{"formula": "tetragonal SnSiO4", "sg": "I41md", "xc": "PET-OMAD-S (machine-learned potential)", "average volume per atom [Å³/atom]": 10.0}
{"formula": "dolomite CaMgC2O6", "sg": "R-3", "xc": "PBE", "average volume per atom [Å³/atom]": 11.2, "experiment": "volume = 10.71 Å³/atom (diffraction)"}
{"formula": "BaSb2O6", "sg": "P-31m", "xc": "HSE06", "average volume per atom [Å³/atom]": 15.8, "experiment": "volume = 15.59 Å³/atom (294 K, diffraction)"}
{"formula": "BaPtGe3", "sg": "I4mm", "xc": "r2SCAN", "average volume per atom [Å³/atom]": 21.7, "experiment": "volume = 21.31 Å³/atom (293 K, diffraction)"}